First-principles data

Se6WZr3 (space group R-3, #148); PET-OMat-S (machine-learned potential); volume 22.3 Å³ per atom
GdLa6Se8 (space group Fm-3m, #225), -3.6% equibiaxial strain in (001); r²SCAN; volume 28.1 Å³ per atom
Ge2S5Tl2 (space group C2/c, #15); r²SCAN+rVV10; volume 26.0 Å³ per atom [experiment: volume = 26.24 Å³/atom (diffraction)]
La2NiO6Ru (space group P21/c, #14); r²SCAN; volume 12.3 Å³ per atom [experiment: volume = 12.25 Å³/atom (diffraction)]
Zr3Al5 (space group I4/mmm); r²SCAN; volume 18.2 Å³ per atom
C6H15NO4 (space group C2, #5); r²SCAN+rVV10; volume 7.8 Å³ per atom [experiment: volume = 8.24 Å³/atom (173 K, diffraction)]
B4Ni2Ta (space group Immm, #71); r²SCAN; volume 8.6 Å³ per atom
Ti4Ni3Ag5Al4 (space group P-43m); vdW-DF2; volume 16.3 Å³ per atom
InMgScTe3 (space group Cmcm, #63); r²SCAN+rVV10; volume 30.1 Å³ per atom
Hf2BBi2 (space group R-3m); r²SCAN; volume 24.6 Å³ per atom
Cr2MoW3 (space group P4/mmm, #123); GGA-PBEsol; volume 14.2 Å³ per atom
C18H12N6NiS4 (space group P-1); r²SCAN+rVV10; volume 12.2 Å³ per atom [experiment: volume = 12.44 Å³/atom (100 K, diffraction)]
K2Mn(PO4)2 (space group P-3); r²SCAN+U; volume 14.1 Å³ per atom
Ba(O2)3 (space group Pbca); r²SCAN; volume 15.6 Å³ per atom
zinc-blende CdTe (space group F-43m), -2% biaxial strain in the (110) plane; bond-order (force field); volume 33.3 Å³ per atom [experiment: unstrained CdTe (F-43m): volume = 34.01 Å³/atom (diffraction)]
Na7Al(CO3)2(HCO3)2F4 (space group P-1, #2); r²SCAN; volume 10.8 Å³ per atom [experiment: volume = 10.98 Å³/atom (diffraction)]
Nb6Pt3CuNi2 (space group C2/m), at 5 GPa; PET-OMAD-S (machine-learned potential); volume 14.7 Å³ per atom
CN3Zr4 (space group Cmmm, #65); r²SCAN; volume 12.3 Å³ per atom
BeZnO2 (space group I-42d); GGA-PBEsol; volume 9.0 Å³ per atom
Ge4K2Ni4Sr (space group I4/mmm, #139); r²SCAN; volume 24.0 Å³ per atom
SbO(PO4) (space group C2/c); r²SCAN+rVV10; volume 12.3 Å³ per atom [experiment: volume = 12.35 Å³/atom (diffraction)]
L10 MnPt, +1.5% equibiaxial strain in (110); GGA-PBEsol; volume 14.1 Å³ per atom [experiment: unstrained MnPt (P4/mmm): volume = 14.66 Å³/atom (diffraction)]
Cd4S3Se2Zn (space group Imm2, #44); LDA; volume 24.3 Å³ per atom
Ir2MoSi2 (space group P-3m1, #164); OFR2; volume 14.7 Å³ per atom
Ba2NbO6Ta (space group Pmma, #51), SL with (m, n) = (2, 2); r²SCAN; volume 13.8 Å³ per atom
LaNbSn2 (space group Pmmm, #47); r²SCAN; volume 27.1 Å³ per atom
rutile (O2Ti); r²SCAN; volume 10.5 Å³ per atom [experiment: volume = 10.41 Å³/atom (diffraction)]
MgPo (space group F-43m, #216); OFR2; volume 35.8 Å³ per atom
BaLiSb (space group P63/mmc, #194); r²SCAN+rVV10; volume 31.6 Å³ per atom [experiment: volume = 31.22 Å³/atom (293 K, diffraction)]
MnCu6Ge2 (space group C2/m); r²SCAN; volume 13.4 Å³ per atom
Ni3PdSi8 (space group Pm-3m, #221); OFR2; volume 13.8 Å³ per atom
AlZr2 (space group Cmcm, #63); PET-MAD-S 1.6 (machine-learned potential); volume 20.6 Å³ per atom